DFT results

theta-aluminum oxide, native aluminum interstitial (Al<sub>i</sub>) by r2SCAN with HSE06 band edges (remark: further charges may be stable) → PL FWHM (300 K, hole capture, initial charge +1) 0.98 eV
holmium scandate (#62), absolute temperature 300 K by r2SCAN meta-GGA → median phonon mean free path for heat conduction 15 nm, v<sub>median</sub> of heat-carrying phonons 2.9 km/s, τ<sub>median</sub> of heat-conducting phonons 4.8 ps
CuZn<sub>2</sub>GaS<sub>4</sub> (#121) by HSE06 hybrid DFT → magnetic moment 0.00 μB/atom
AgIn(HPO<sub>4</sub>)<sub>2</sub> (#14) by r2SCAN meta-GGA → Pugh ratio (K/G) 2.52, compressional wave velocity 5.08 km/s, v<sub>t</sub> 2.59 km/s, Debye velocity 2.90 km/s, θ<sub>D</sub> 383 K, amorphous limit of the lattice thermal conductivity 1.1 W/m-K
tetragonal zirconium dioxide, native zirconium interstitial (Zr<sub>i</sub>) by r2SCAN with HSE06 band edges (remark: further charges may be stable) → number of unpaired electrons (q = +4) 0.00, number of unpaired electrons (q = +2) 0.00, number of unpaired electrons (q = +1) 1, number of unpaired electrons (q = 0) 0.00
I4/mmm Ca<sub>4</sub>P<sub>2</sub>O(110) with an Imma SiB<sub>3</sub>(110) overlayer by r2SCAN+rVV10 → interface separation energy 1.68 J/m2, shortest interatomic distance across the interface 1.45 Å, interface dipole (ID) 2.40 eV
Rh<sub>3</sub>InSnS<sub>2</sub> (#166) by r2SCAN meta-GGA → Rh-site V<sub>zz</sub> 2.17 ×10²¹ V/m², asymmetry parameter of the electric field gradient at Rh 0.05, In-site V<sub>zz</sub> 18.7 ×10²¹ V/m², asymmetry parameter of the electric field gradient at In 0.00, absolute value of eQV_zz/h at the indium nucleus 349 MHz, highest In NQR frequency 58.1 MHz
pentalithium aluminate (#61), lithium vacancy (V<sub>Li</sub>), Wyck. 8c, x/a = 0.14, y/b = 0.1, z/c = 0.39 by r2SCAN with HSE06 band edges (remark: further charges may be stable) → emission FWHM at room temperature for electron capture in charge state 0 0.76 eV
CsAuBr6 (#2) by r2SCAN meta-GGA → r2SCAN band gap without spin-orbit coupling 1.35 eV
BaCeO3 (Pm-3m) by r2SCAN meta-GGA (remark: has imaginary modes; without LO-TO splitting) → highest Γ-point phonon frequency 440 1/cm
ScMn2Ga5 (I4/mmm), (103) surface, ending in half a plane of Ga over half a plane of Sc, half a plane of Ga and Mn by r2SCAN meta-GGA → scalar surface stress ½ Tr f (positive if tensile) 0.9 N/m
BaTiSe3 (P63/mmc), holes by HSE06 + SOC → S at carrier concentration 1e+18 cm⁻³ and T = 300 K -55 μV K⁻¹, S at carrier concentration 1e+19 cm⁻³ and T = 300 K -30 μV K⁻¹, S at carrier concentration 1e+20 cm⁻³ and T = 300 K 106 μV K⁻¹, S at carrier concentration 1e+21 cm⁻³ and T = 300 K 46 μV K⁻¹
Ti<sub>3</sub>CrC<sub>4</sub> (#139), double counting: fixed, bands: r2scan, kelvin: 600 by r2SCAN+DMFT at 600 K with a fixed double counting, paramagnetic → band gap of the paramagnetic state from DMFT 0.0 eV, DMFT long-time local moment along one axis in the paramagnetic state, maximum over sites 0.70 μB, highest DMFT-calculated instantaneous local moment along the quantization axis 2.03 μB
CaRhZn (#62) by r2SCAN meta-GGA → reflectivity at 450 nm 54 %, reflectivity at 550 nm 55 %, reflectivity at 633 nm 55 %, reflectivity at 650 nm 56 %
Ca<sub>3</sub>AsCl<sub>3</sub> (#221) by HSE06 hybrid DFT → calculated min. direct gap 2.76 eV, calculated SOC-corrected band gap 2.68 eV
SrSnS<sub>3</sub> (#62), hydrogen at an interstitial site (H<sub>i</sub>), at the allowed chemical potentials that minimize its formation energy by r2SCAN with HSE06 band edges (remark: further charges may be stable) → energy of defect formation with the Fermi level at the gap centre 0.76 eV
Fm-3m NdTe(100) on F-43m ZnTe(110) by r2SCAN+rVV10 (remark: this method failed a lab check: work of separation) → interface separation energy 0.57 J/m2
SrCu4O3 (I41/amd) by r2SCAN meta-GGA → E<sub>form</sub> -0.94 eV per atom
In<sub>4</sub>GeSb<sub>2</sub>Te (#121), absolute temperature 300 K by r2SCAN+rVV10 → phonon frequency below which 50% of the heat is carried for a grain size of 100 nm 40 1/cm, phonon frequency below which 90% of the heat is carried for a grain size of 100 nm 90 1/cm
Ba<sub>2</sub>Pd<sub>2</sub>Cu (#15) by r2SCAN meta-GGA → product of resistivity and electron mean free path along the least favourable axis 50.5 ×10⁻¹⁶ Ω m²
RbTi<sub>2</sub>Br<sub>9</sub> (#13), niobium at the titanium position (Nb<sub>Ti</sub>) by r2SCAN+rVV10 with HSE06 band edges → charge-state transition level (0/+1) referenced to the VBM 1.54 eV, charge-state transition level (0/+1) under the CBM 1.15 eV, charge-state transition level (-1/0) referenced to the VBM 2.46 eV
Yb<sub>2</sub>Sn (#194) by r2SCAN meta-GGA → average volume per atom 28.0 Å3/atom [experimental value: volume 29.41 Å³/atom (diffraction)]
NaBiMnSe3 (P21/m) by r2SCAN+rVV10 → Na-site V<sub>zz</sub> 0.35 ×10²¹ V/m², asymmetry parameter of the electric field gradient at Na 0.13, absolute value of eQV_zz/h at the sodium nucleus 0.888 MHz, highest Na NQR frequency 0.445 MHz, Bi-site V<sub>zz</sub> -14.6 ×10²¹ V/m², asymmetry parameter of the electric field gradient at Bi 0.26
HfS2 (R-3m) by r2SCAN+rVV10 → elastic constant C<sub>11</sub> 149 GPa, elastic constant C<sub>12</sub> 28.6 GPa, elastic constant C<sub>13</sub> 9.3 GPa, elastic constant C<sub>33</sub> 33.4 GPa, elastic constant C<sub>44</sub> 4.6 GPa, elastic constant C<sub>14</sub> -1.3 GPa
Ba3TiSn2O9 (P-3m1), at 300 K by r2SCAN meta-GGA → phonon frequency at which cumulative κ<sub>lat</sub> reaches 50% of the total 64 1/cm, phonon frequency at which cumulative κ<sub>lat</sub> reaches 90% of the total 222 1/cm
GaAl2N3 (Cc) by r2SCAN shifted to the HSE06 gap → direct absorption onset at α = 1 μm⁻¹ 4.65 eV, calculated E<sub>onset</sub> − E<sub>g</sub> 0.09 eV, direct absorption onset at α = 10 μm⁻¹ 5.41 eV, direct absorption coefficient at 589 nm 0.00 per μm, limiting efficiency of a 0.5-micrometre-thick solar cell based on the direct absorption spectrum 0.0 %
CaP2N4 (Cc), electrons by r2SCAN + SOC → highest power factor normalised by the relaxation time at room temperature 16 ×10¹⁰ W/(m K² s), highest power factor normalised by the relaxation time at 600 K 38 ×10¹⁰ W/(m K² s), highest power factor normalised by the relaxation time at 900 K 52 ×10¹⁰ W/(m K² s)
amorphous (SiO<sub>2</sub>)<sub>0.632</sub>(GeO<sub>2</sub>)<sub>0.218</sub>(Nb<sub>2</sub>O<sub>5</sub>)<sub>0.086</sub>(Ga<sub>2</sub>O<sub>3</sub>)<sub>0.063</sub> by r2SCAN+rVV10 (remark: a learned potential made the glass) → mean Born charge of Ga 2.73 e, mean Born charge of Ge 3.36 e, mean Born charge of Nb 4.79 e, mean Born charge of O -1.74 e, mean Born charge of Si 3.39 e
RbLaF<sub>4</sub> (#123) by DFT (PBEsol) → bulk elastic modulus 57 GPa
ScFeRuP<sub>2</sub> (#119) by r2SCAN meta-GGA → ⟨V<sub>Bader</sub>⟩(Sc) 10.8 Å3, ⟨V<sub>Bader</sub>⟩(Fe) 11.4 Å3, ⟨V<sub>Bader</sub>⟩(Ru) 15.8 Å3, ⟨V<sub>Bader</sub>⟩(P) 15.3 Å3
Mn<sub>23</sub>C<sub>6</sub> (#225) by r2SCAN meta-GGA → d ln μ/d ln V of the magnetic moment μ 1.52, K 159 GPa
CdGaAlSe<sub>4</sub> (#82) by r2SCAN+rVV10 shifted to the HSE06 gap → n<sub>⊥c</sub> (λ = 589 nm) 2.65, index of refraction for c-polarized light (589 nm) 2.64